First-principles data

r2SCAN+U predicts that FrFeF3 (C2/c) has a mean atomic volume of 19.3 A^3/atom.

When TiO (Fm-3m) is measured, the volume is 9.89 Å³/atom (diffraction). GFN1-xTB (tight binding) gives TiO (#194) a mean atomic volume of 10.5 A^3/atom.

PBE+D3 predicts that AgSb (P-6m2) has a mean atomic volume of 23.1 A^3/atom.

DFT (r2SCAN) predicts that ScCuSn (#216) has a mean atomic volume of 19.8 A^3/atom.